Simulation summary

Q: What does DFT (r2SCAN) give for rhombohedral yttrium oxide (Y2O3) (R-3c) (absolute temperature 600 K)?
A: The ω at 50% κph accumulation (100 nm grains) is 86 1/cm and the ω at 90% κph accumulation (100 nm grains) is 214 1/cm.

Task: estimate the DFT (r2SCAN) result for zircon-type HoO4V.
Answer: m* of holes parallel to the (001) plane 3.5 mₑ and hole eff. mass (c direction) 6.8 mₑ

Q: What does DFT (r2SCAN) give for rhombohedral AsCaHfP (R3m)?
A: The Fermi-level density of states is 0.11 per eV per atom.

Task: estimate the r2SCAN+U result for quadruple perovskite CeCu3Fe4O12 (Im-3).
Answer: principal EFG component Vzz at the Ce site 0.00 ×10²¹ V/m², principal EFG component Vzz at the Cu site -11.2 ×10²¹ V/m², Cu-site field-gradient asymmetry parameter 0.32, Cu quadrupolar coupling magnitude 59.4 MHz, highest zero-field quadrupole resonance frequency of the Cu nuclei 30.2 MHz and principal EFG component Vzz at the Fe site -1.19 ×10²¹ V/m²

Task: estimate the DFT (r2SCAN) result for LaMg4Cu (Pmma).
Answer: orbital-resolved DOS at EF for La 5d (eV⁻¹ per La atom) 1.59, orbital-resolved DOS at EF for La 4f (eV⁻¹ per La atom) 0.11 and orbital-resolved DOS at EF for Cu 3d (eV⁻¹ per Cu atom) 0.049

Q: What does DFT (r2SCAN) give for Zn4SSe2Te (R3m)?
A: The reciprocal of the direction-averaged inverse hole effective mass is 0.301 mₑ.

Task: estimate the DFT (r2SCAN) result for orthorhombic calcium palladium phosphide (Ca3Pd2P3) (Cmcm).
Answer: rigidity modulus 42.3 GPa, elastic modulus (E) 106 GPa, negative ratio of transverse to axial strain 0.26, ρ 4.39 g/cc, B 72.8 GPa and A^U 0.15

Q: What does DFT (r2SCAN) give for monoclinic CaGeO5Si (C2/c)?
A: The rms vibrational amplitude of Ca in the a direction at 298 K is 0.091 Å, the Ca rms displacement from equilibrium along b, ⟨u_b²⟩^(1/2), at 298 K is 0.063 Å, the root-mean-square displacement of calcium along the c axis at 298 K is 0.113 Å, the rms vibrational amplitude of Ge in the a direction at 298 K is 0.059 Å, the Ge rms displacement from equilibrium along b, ⟨u_b²⟩^(1/2), at 298 K is 0.056 Å and the root-mean-square displacement of germanium along the c axis at 298 K is 0.052 Å.

Task: estimate the r2SCAN with HSE06 band edges result for Ag vacancy in SrAgP (P63/mmc) (in the growth that favours it most).
Answer: formation energy (EF = Eg/2) -0.26 eV

Task: estimate the DFT (r2SCAN) result for orthorhombic Ca-Cu-Al compound CaCuAl (Pbcm).
Answer: interband part of Im ε(ω) at a photon energy of 3 eV 6.5 and interband part of Im ε(ω) at a photon energy of 5 eV 5.2

Q: What does hybrid DFT (HSE06) give for rhombohedral potassium strontium chloride (K4SrCl6) (R-3c)?
A: The theoretical minimum direct band gap is 6.49 eV and the theoretical fundamental gap including spin–orbit effects is 6.45 eV.

Task: estimate the r2SCAN+U result for cubic cesium silver cerium chloride (Cs2AgCeCl6) (Fm-3m).
Answer: number of electrons in occupied 5p states per Cs atom 6.0, centroid of the occupied Cs 5p PDOS (E_VBM = 0) -8.24 eV, number of electrons in occupied 4d states per Ag atom 9.9, centroid of the occupied Ag 4d PDOS (E_VBM = 0) -2.47 eV, number of electrons in occupied 5d states per Ce atom 1.6 and number of electrons in occupied 4f states per Ce atom 1.2

Task: estimate the PBEsol+DMFT result for monoclinic ordered Mo0.25W0.75C (Cm).
Answer: long-time d-shell moment in the paramagnet (maximum over sites) 0.093 μB, instantaneous d-shell moment (maximum over sites) 1.723 μB and mass enhancement m*/m 1.027

Task: estimate the DFT (r2SCAN) result for the Mössbauer hyperfine parameters of 121Sb in trigonal LaO6PdSb (P312).
Answer: Sb Mössbauer isomer shift with respect to InSb 7.36 mm/s, Sb quadrupole coupling constant -2.10 mm/s, principal EFG component Vzz at the Sb site 4.80 ×10²¹ V/m² and Sb-site field-gradient asymmetry parameter 0.00

Q: What does DFT (r2SCAN) give for Y4PdAg2Al (R-3m)?
A: The principal EFG component Vzz at the Pd site is 0.94 ×10²¹ V/m², the Pd-site field-gradient asymmetry parameter is 0.00, the Pd quadrupolar coupling magnitude is 15.0 MHz, the highest zero-field quadrupole resonance frequency of the Pd nuclei is 4.50 MHz, the principal EFG component Vzz at the Ag site is 0.05 ×10²¹ V/m² and the Ag-site field-gradient asymmetry parameter is 0.00.

Task: estimate the DFT (r2SCAN) result for orthorhombic tantalum rhenium boride (Ta7Re4B4) (Immm).
Answer: compression modulus 306 GPa

Task: estimate the r2SCAN+U+rVV10 shifted to the HSE06 gap result for tetragonal Br2Cs2F4W (I4/mmm).
Answer: theoretical absorption onset relative to the band gap 1.41 eV, threshold energy for direct absorption of 10 per micrometer 5.23 eV, direct contribution to the absorption coefficient at 589 nm 0.00 per μm and limiting efficiency of a 0.5-micrometre-thick solar cell based on the direct absorption spectrum 0.1 %

Q: What does DFT (r2SCAN) give for orthorhombic EuNaO4P (Cmcm)?
A: The E_above_hull is 58 meV atom⁻¹, the atomisation energy per atom is 5.34 eV per atom and the ρ is 4.58 g/cc.

Task: estimate the RS-DDH+SOC result for monoclinic BiO4Rb2Sb (C2) (uniaxial [100] strain of -3%).
Answer: theoretical energy band gap 3.85 eV

Q: What does DFT (r2SCAN) give for hexagonal Zr-Ni-Pt-Al compound Zr3Ni2PtAl3 (P-62m)?
A: The elastic constant C11 is 222 GPa, the elastic constant C12 is 85.3 GPa, the elastic constant C13 is 142 GPa, the elastic constant C33 is 183 GPa and the elastic constant C44 is 83.6 GPa.

Task: estimate the DFT (r2SCAN) result for orthorhombic scandium zirconium nitride (ScZr2N3) (Immm).
Answer: Zr quadrupolar coupling magnitude 2.29 MHz and highest zero-field quadrupole resonance frequency of the Zr nuclei 0.660 MHz

Q: What does r2SCAN+rVV10 give for orthorhombic C9H8N2O7 (Fdd2)?
A: The electron DOS effective mass is 10 mₑ, the conduction-band effective DOS at 300 K is 8e+20 cm⁻³, the energy separation to the next conduction band is 0.00 eV, the hole mass is 16 mₑ, the hole DOS effective mass is 15 mₑ and the valence band effective density of states Nv at 300 K is 1.5e+21 cm⁻³.

Task: estimate the HSEsol result for orthorhombic Zr-Nb-W-Pd compound ZrNbWPd (Immm) (uniaxial [010] strain of +2%).
Answer: N(E) within ~0.2 eV of EF 0.625 states/eV per atom, E_strained − E_unstrained 3.696 meV atom⁻¹ and axial stress under uniaxial loading (tensile positive) 3.023 GPa

Task: estimate the DFT (r2SCAN) result for cubic rhodium manganese silicide (Rh2MnSi) (Fm-3m).
Answer: magnetic moment at the Rh site 0.56 μB and magnetic moment at the Mn site 3.82 μB

Task: estimate the DFT (r2SCAN) result for Ag3VO4 (I-42m).
Answer: band-gap shift per unit pressure -16.5 meV/GPa, theoretical V(dE_g/dV) 1.40 eV, theoretical volume deformation potential of the minimum direct band gap 1.71 eV and B 84.9 GPa

Q: What does rVV10 give for C31H27NO (P1)?
A: The volume per atom is 9.1 Å3/atom.
Experimentally, it has a volume of 9.54 Å³/atom (293 K, diffraction).

Q: What does hybrid DFT (HSE06) give for monoclinic AlFO4S (C2/c)?
A: The theoretical minimum direct band gap is 8.41 eV and the theoretical fundamental gap including spin–orbit effects is 8.41 eV.

Task: estimate the DFT (r2SCAN) result for tetragonal thorium gold silicide (ThAu2Si2) (I4/mmm).
Answer: ΔEf -0.57 eV per atom

Q: What does DFT (r2SCAN) give for BaYZn2Ge2 (P63/mmc)?
A: The worst-axis ρ0λ is 77.6 ×10⁻¹⁶ Ω m² and the transport spin polarisation is 34 %.

Q: What does r2SCAN+rVV10 shifted to the HSE06 gap give for monoclinic C7H4Cl2N4 (P21/c)?
A: The refractive index at 589 nm in a direction 18° from the a axis is 1.58, the n (E ∥ b, λ = 589 nm) is 2.00 and the principal refractive index at 589 nm (axis inclined 20° to c) is 2.02.

Task: estimate the DFT (r2SCAN) result for Y2RuAuC (P4/mmm).
Answer: unscreened free-electron (Drude) plasma energy 4.86 eV, minimum unscreened plasma energy over polarizations 4.00 eV, ħω of the lowest plasmon 8.02 eV, localised surface plasmon Q factor (−ε1/ε2) for 633 nm light 0.09, solar absorptance of an opaque sample 45 % and visible light transmittance of a 10 nm film 34 %

Task: estimate the r2SCAN + spin-orbit coupling result for p-type conduction in G-La2O7Si2 (remark: The holes are so heavy that they may hop rather than move in bands, which the calculation assumes).
Answer: 300 K Seebeck coefficient when doped to 1e+18 carriers per cubic centimeter 748 μV/K, 300 K Seebeck coefficient when doped to 1e+19 carriers per cubic centimeter 549 μV/K, 300 K Seebeck coefficient when doped to 1e+20 carriers per cubic centimeter 351 μV/K and 300 K Seebeck coefficient when doped to 1e+21 carriers per cubic centimeter 149 μV/K